DFT results

In experiments on NbLaO4 (fergusonite, C2/c), the refractive index is 2.094 (single crystal, middle principal value). When NbLaO4 (I41/a) is calculated with DFT-HSE06, the electronic dielectric constant is 4.06, the index of refraction is 2.01, the n_max − n_min is 0.043, the below-gap reflectance is 0.113 and the electronic polarizability volume is 10.2 Å³ per formula unit.
We ran DFT-r2SCAN on SmSO5H (P21/c) and found that its electronic dielectric constant is 3.07, its ionic dielectric constant is 6.22, its index of refraction is 1.75, its n_max − n_min is 0.018, its below-gap reflectance is 0.075 and its electronic polarizability volume is 8.67 Å³ per formula unit.
When pyrochlore Hf2La2O7 is calculated with DFT-r2SCAN, the electronic dielectric constant is 4.30, the frequency of the lowest Γ-point optical mode is 52 cm⁻¹, the max. Gamma-point phonon frequency (incl. LO/TO splitting) is 756 cm⁻¹ and the mean polar phonon frequency is 166 cm⁻¹.
As measured, CaCO3 (R-3c) has an electronic permittivity of 2.17 (along c, infrared reflectance) and a refractive index of 1.63 (powder, filler pigment). As measured, CaCO3 (calcite, R-3c) has a size of the birefringence of 0.172 (at 589 nm). When CaCO3 (P-1) is calculated with DFT-HSE06, the electronic dielectric constant is 2.59, the index of refraction is 1.61, the n_max − n_min is 0.183, the below-gap reflectance is 0.055 and the electronic polarizability volume is 4.96 Å³ per formula unit.
When AgLaSrTe2Se (Cmcm) is calculated with DFT-HSE06, the electronic dielectric constant is 7.36, the index of refraction is 2.71, the n_max − n_min is 0.058, the below-gap reflectance is 0.213 and the electronic polarizability volume is 29.5 Å³ per formula unit.
We ran DFT-HSE06 on BaSeO3 (P21/m) and found that its electronic dielectric constant is 3.08, its index of refraction is 1.76, its n_max − n_min is 0.093, its below-gap reflectance is 0.075 and its electronic polarizability volume is 8.55 Å³ per formula unit.
We ran DFT-HSE06 on alpha-B6O and found that its electronic dielectric constant is 5.40, its index of refraction is 2.32, its n_max − n_min is 0.126, its below-gap reflectance is 0.158 and its electronic polarizability volume is 7.26 Å³ per formula unit.
We ran DFT-HSE06 on Ba2Ta6O15(TeO3)2 (C2/m) and found that its electronic dielectric constant is 4.13, its index of refraction is 2.03, its n_max − n_min is 0.114, its below-gap reflectance is 0.116 and its electronic polarizability volume is 55.5 Å³ per formula unit.
We ran DFT-r2SCAN on Bi2InTaO7 (Imma) (remark: has imaginary modes) and found that its electronic dielectric constant is 6.00, its index of refraction is 2.45, its n_max − n_min is 0.065, its below-gap reflectance is 0.177, its electronic polarizability volume is 22.6 Å³ per formula unit and its highest polar LO phonon frequency is 730 cm⁻¹.
As measured, BaAl2O4 (P63) has a refractive index of 1.683 (at 589 nm). We ran DFT-r2SCAN on BaAl2O4 (P212121) and found that its electronic dielectric constant is 2.86, its index of refraction is 1.69, its n_max − n_min is 0.006, its below-gap reflectance is 0.066, its electronic polarizability volume is 9.52 Å³ per formula unit and its highest polar LO phonon frequency is 955 cm⁻¹.
When ScBiS3 (R3c) is calculated with DFT-HSE06, the electronic dielectric constant is 8.62, the index of refraction is 2.94, the n_max − n_min is 0.086, the below-gap reflectance is 0.242 and the electronic polarizability volume is 20.6 Å³ per formula unit.